DFT results

- hexagonal Ni5Ta in P-62m, #189: PBEsol+DMFT electronic heat capacity coefficient γ 14.478 mJ/(mol K²)
- orthorhombic Ir5NiHf2 in Pbam, #55: r²SCAN energy above hull 6 meV/atom, cohesive energy 7.41 eV/atom, states at Fermi level 0.56 per eV per atom, unenhanced Sommerfeld coefficient 10.56 mJ/(mol K²), density 19.11 g/cm³, formation energy with spin-orbit coupling -0.783 eV/atom
- hexagonal Ag2CuMg3Y3 in P-62m, #189: r²SCAN energy above hull 0.0 meV/atom, cohesive energy 3.27 eV/atom, states at Fermi level 0.79 per eV per atom, unenhanced Sommerfeld coefficient 16.74 mJ/(mol K²), density 5.01 g/cm³
- hexagonal AlFe3Ti2 in P63/mmc, #194: r²SCAN energy above hull 0.0 meV/atom, cohesive energy 4.80 eV/atom, states at Fermi level 0.44 per eV per atom, unenhanced Sommerfeld coefficient 6.30 mJ/(mol K²), density 5.94 g/cm³
- tetragonal ZnNb5Sb2 in I4/mcm, #140: r²SCAN energy above hull 48 meV/atom, cohesive energy 5.13 eV/atom, states at Fermi level 0.62 per eV per atom, unenhanced Sommerfeld coefficient 11.68 mJ/(mol K²), density 8.83 g/cm³, formation energy with spin-orbit coupling -0.292 eV/atom
- tetragonal Al8Pt in I4/mmm, #139: r²SCAN energy above hull 94 meV/atom, cohesive energy 4.06 eV/atom, states at Fermi level 0.40 per eV per atom, unenhanced Sommerfeld coefficient 8.46 mJ/(mol K²), density 4.89 g/cm³, formation energy with spin-orbit coupling -0.229 eV/atom
- half-Heusler LiCdP in F-43m: GGA-PBEsol lowest optical phonon at the zone centre (negative if imaginary) 211.8 cm⁻¹, mean linear thermal expansion coefficient at 300 K 15.11 10⁻⁶/K, mean Grüneisen parameter at 300 K 1.347, heat capacity at constant pressure at 300 K 68.88 J/(mol K), entropy at 298.15 K 88.05 J/(mol K)
- monoclinic CrSO4·3H2O in Cc, #9: r2SCAN+U vibrational entropy (50 K) 20 J/(mol K), vibrational entropy (100 K) 61 J/(mol K), vibrational entropy (200 K) 141 J/(mol K), vibrational entropy (298 K) 208 J/(mol K), vibrational entropy (600 K) 370 J/(mol K), vibrational entropy (1000 K) 518 J/(mol K)
- monoclinic GaZn3Mn2 in C2/m, #12: r²SCAN energy above hull 40 meV/atom, cohesive energy 2.39 eV/atom, states at Fermi level 0.46 per eV per atom, unenhanced Sommerfeld coefficient 6.54 mJ/(mol K²), density 7.22 g/cm³
- orthorhombic Sn7Pt2La3 in Cmmm, #65: r²SCAN energy above hull 19 meV/atom, cohesive energy 4.63 eV/atom, states at Fermi level 0.32 per eV per atom, unenhanced Sommerfeld coefficient 9.1 mJ/(mol K²), density 8.68 g/cm³, formation energy with spin-orbit coupling -0.791 eV/atom
- MgFeTeO6 in P312: r2SCAN+U isochoric heat capacity (50 K) 16.2 J/(mol K), isochoric heat capacity (100 K) 54.9 J/(mol K), isochoric heat capacity (200 K) 123.3 J/(mol K), isochoric heat capacity (298 K) 162.9 J/(mol K), isochoric heat capacity (600 K) 205.2 J/(mol K), isochoric heat capacity (1000 K) 216.9 J/(mol K)
- trigonal TiZrTa2N4 in P3m1, #156: PBEsol+DMFT electronic heat capacity coefficient γ 8.688 mJ/(mol K²)
- monoclinic In2Rh2Ba in C2/m, #12: r²SCAN energy above hull 32 meV/atom, cohesive energy 4.04 eV/atom, states at Fermi level 0.32 per eV per atom, unenhanced Sommerfeld coefficient 3.75 mJ/(mol K²), density 7.80 g/cm³
- tetragonal Ir2Rh4La in I4/mmm, #139: r²SCAN energy above hull 70 meV/atom, cohesive energy 5.98 eV/atom, states at Fermi level 1.26 per eV per atom, unenhanced Sommerfeld coefficient 20.72 mJ/(mol K²), density 13.56 g/cm³, formation energy with spin-orbit coupling -0.289 eV/atom
- monoclinic Ga2AuMg2 in C2/m, #12: r²SCAN energy above hull 22 meV/atom, cohesive energy 2.82 eV/atom, states at Fermi level 0.29 per eV per atom, unenhanced Sommerfeld coefficient 3.40 mJ/(mol K²), density 6.88 g/cm³, formation energy with spin-orbit coupling -0.332 eV/atom
- hexagonal Sn3Nb2Zr3 in P63/mcm, #193: r²SCAN energy above hull 4 meV/atom, cohesive energy 5.47 eV/atom, states at Fermi level 0.66 per eV per atom, unenhanced Sommerfeld coefficient 12.56 mJ/(mol K²), density 7.93 g/cm³, formation energy with spin-orbit coupling -0.507 eV/atom
- zircon-type ScVO4 in I41/amd: PET-OMAD-S (machine-learned potential) mean linear thermal expansion coefficient at 300 K 5.708 10⁻⁶/K, mean Grüneisen parameter at 300 K 0.982, heat capacity at constant pressure at 300 K 111.60 J/(mol K), entropy at 298.15 K 112.20 J/(mol K) [lab value: linear thermal expansion coefficient 12.95 10⁻⁶/K (zircon, along c, 293 to 1473 K, high-temperature XRD)]
- monoclinic CaLaO4 in Cm, #8: r²SCAN isochoric heat capacity (50 K) 25.8 J/(mol K), isochoric heat capacity (100 K) 66.0 J/(mol K), isochoric heat capacity (200 K) 109.2 J/(mol K), isochoric heat capacity (298 K) 125.4 J/(mol K), isochoric heat capacity (600 K) 141.6 J/(mol K), isochoric heat capacity (1000 K) 146.4 J/(mol K)
- tetragonal BiPd12Sc3 in P4/mmm, #123: r²SCAN energy above hull 1 meV/atom, cohesive energy 4.69 eV/atom, states at Fermi level 0.38 per eV per atom, unenhanced Sommerfeld coefficient 14.4 mJ/(mol K²), density 10.48 g/cm³, formation energy with spin-orbit coupling -0.700 eV/atom
- Zr2Mo3Mn in R-3m: r²SCAN energy above hull 25 meV/atom, cohesive energy 5.36 eV/atom, states at Fermi level 0.70 per eV per atom, unenhanced Sommerfeld coefficient 9.84 mJ/(mol K²), density 8.20 g/cm³
- hexagonal V2Ti2AlN3 in P63/mmc, #194: r²SCAN energy above hull 11 meV/atom, cohesive energy 6.01 eV/atom, states at Fermi level 0.25 per eV per atom, unenhanced Sommerfeld coefficient 4.80 mJ/(mol K²), density 5.14 g/cm³
- CoTeI in Pmmn, at 3 GPa: PBEsol+DMFT electronic heat capacity coefficient γ 4.095 mJ/(mol K²)
- orthorhombic VSr2O4Cl in Pbcm, #57: r²SCAN isochoric heat capacity (50 K) 39.2 J/(mol K), isochoric heat capacity (100 K) 89.6 J/(mol K), isochoric heat capacity (200 K) 137.6 J/(mol K), isochoric heat capacity (298 K) 160.0 J/(mol K), isochoric heat capacity (600 K) 185.6 J/(mol K), isochoric heat capacity (1000 K) 194.4 J/(mol K)
- tetragonal NiPd4 in I4/mmm, #139: PBEsol+DMFT electronic heat capacity coefficient γ 43.435 mJ/(mol K²)
- Be2SeS in I-42d: r²SCAN vibrational entropy (50 K) 3.2 J/(mol K), vibrational entropy (100 K) 15.6 J/(mol K), vibrational entropy (200 K) 45.2 J/(mol K), vibrational entropy (298 K) 72.4 J/(mol K), vibrational entropy (600 K) 132.0 J/(mol K), vibrational entropy (1000 K) 180.8 J/(mol K)
- amorphous indium hafnium zirconium oxide (Hf/(In+Hf+Zr) = 0.26, Zr/(In+Hf+Zr) = 0.24): r2SCAN+rVV10 (remark: a learned potential made the glass) vibrational entropy at 300 K 2.56 k_B per atom, zero-point energy 63.5 meV/atom
- orthorhombic MnLa2N3 in Immm, #71: r²SCAN vibrational entropy (50 K) 9.6 J/(mol K), vibrational entropy (100 K) 38.4 J/(mol K), vibrational entropy (200 K) 97.8 J/(mol K), vibrational entropy (298 K) 144.6 J/(mol K), vibrational entropy (600 K) 240.0 J/(mol K), vibrational entropy (1000 K) 313.8 J/(mol K)
- tetragonal Cu3Ti in P4/mmm, #123: PBEsol+DMFT electronic heat capacity coefficient γ 24.088 mJ/(mol K²)
- monoclinic TeS2O8 in C2/c, #15: a learned potential, harmonic, on a structure that the potential relaxed and DFT didn't ratio of the lowest phonon gap's upper edge to its lower (1 if there is no gap) by a learned potential 1.16, zero-point energy by a learned potential 94.8 meV per atom, vibrational entropy at 298 K by a learned potential 205 J/(mol K)
- orthorhombic niobium digermanide (NbGe2) in Pnma, #62: r2SCAN with the coupling to phonons Sommerfeld coefficient γ in r2SCAN, with any correction for spin-orbit coupling 5.88 mJ/(mol K²) [lab value: NbGe2 (P6222): Sommerfeld coefficient 7.35 mJ/(mol K²) (by heat capacity, on a single crystal)]
- tetragonal RhLaCa2Sr in P4/mmm, #123: PBEsol+DMFT electronic heat capacity coefficient γ 9.535 mJ/(mol K²)
- monoclinic cesium trivanadate (CsV3O8) in P21/m, #11: r²SCAN isochoric heat capacity (50 K) 46 J/(mol K), isochoric heat capacity (100 K) 100 J/(mol K), isochoric heat capacity (200 K) 175 J/(mol K), isochoric heat capacity (298 K) 218 J/(mol K), isochoric heat capacity (600 K) 271 J/(mol K), isochoric heat capacity (1000 K) 288 J/(mol K)